First-principles data

Pd5AgP (P4/mmm, tetragonal), Hg(Ag) defect, 1 in 4 | hybrid DFT (HSE06) | mean density of states in a window of roughly ±0.4 eV centred on EF 0.322 states/eV per atom
NiAgIn4 (P4/nbm), 1 + 1 superlattice | DFT-PBEsol | mean density of states in a window of roughly ±0.4 eV centred on EF 0.449 states/eV per atom
In4SbAs3 (Pm-3m) | SCAN+rVV10 | mean density of states in a window of roughly ±0.4 eV centred on EF 0.500 states/eV per atom | formation energy referenced to the Fm-3m phases of InAs and InSb 36.69 meV atom⁻¹
RuAl (R-3m, rhombohedral) | DFT-PBEsol | mean density of states in a window of roughly ±0.4 eV centred on EF 0.774 states/eV per atom | G_Hill 115.2 GPa | Young's modulus (Voigt–Reuss–Hill average) 294.4 GPa | c11 387.6 GPa | c12 145.3 GPa | c13 129.9 GPa [lab value: RuAl (Pm-3m): shear modulus = 106 GPa (polycrystal, experimental column of Table 8); RuAl (B2, Pm-3m): Young's modulus = 267 GPa]
WPd2Cd (R-3m, rhombohedral) | DFT-PBEsol | mean density of states in a window of roughly ±0.4 eV centred on EF 0.743 states/eV per atom
BaPt2CuAgAu (Cccm, orthorhombic), 1 + 1 superlattice | SOGGA11 | mean density of states in a window of roughly ±0.4 eV centred on EF 0.391 states/eV per atom
Ti2Pd9Al (P4/mmm, tetragonal), Pb(Al) defect, 1 in 4 | r²SCAN+rVV10 | mean density of states in a window of roughly ±0.4 eV centred on EF 0.391 states/eV per atom
HfTi4NbN6 (P4/mmm, tetragonal) | DFT (r2SCAN) | mean density of states in a window of roughly ±0.4 eV centred on EF 0.419 states/eV per atom
TiAg3 (Fm-3m) | DFT-PBEsol | mean density of states in a window of roughly ±0.4 eV centred on EF 0.794 states/eV per atom
MgAg2Sn (P4/mmm, tetragonal), C(i)[0] defect, 32-atom cell | hybrid DFT (HSE06) | mean density of states in a window of roughly ±0.4 eV centred on EF 0.268 states/eV per atom
Nb5W2Mo5 (C2/m, monoclinic), vanadium substitutional on Nb (next to 6 Mo, 6 Nb and 2 W), 1 in 15 | DFT (r2SCAN) | mean density of states in a window of roughly ±0.4 eV centred on EF 0.597 states/eV per atom
Hf5TiC2N4 (C2/m, monoclinic), +0.5% biaxial strain in the (001) plane | DFT-PBEsol | mean density of states in a window of roughly ±0.4 eV centred on EF 0.279 states/eV per atom | strain energy per atom 1.084 meV atom⁻¹ | mean in-plane stress (negative in compression) 3.138 GPa
FeCo3PtNi3 (P2/m, monoclinic), Cu(Co) defect (next to 2 Co, 2 Fe, 6 Ni and 2 Pt), 1 in 12 | DFT-PBEsol | mean density of states in a window of roughly ±0.4 eV centred on EF 1.084 states/eV per atom | spin polarization near EF -53.30 % | net spin magnetisation per cell 38.48 Bohr magnetons | largest atomic spin magnetic moment 2.759 Bohr magnetons
LaCo2 (P6/mmm, hexagonal), Lu(La) defect, 1 in 8 | optPBE-vdW | mean density of states in a window of roughly ±0.4 eV centred on EF 1.065 states/eV per atom | spin polarization near EF -48.36 % | net spin magnetisation per cell 10.02 Bohr magnetons | largest atomic spin magnetic moment 0.746 Bohr magnetons
Zr3TiSb2As2 (P3m1, trigonal) | v2-sregTM | mean density of states in a window of roughly ±0.4 eV centred on EF 0.379 states/eV per atom
MgIn2ZnSn2 (Ibam, orthorhombic) | SOGGA11 | mean density of states in a window of roughly ±0.4 eV centred on EF 0.369 states/eV per atom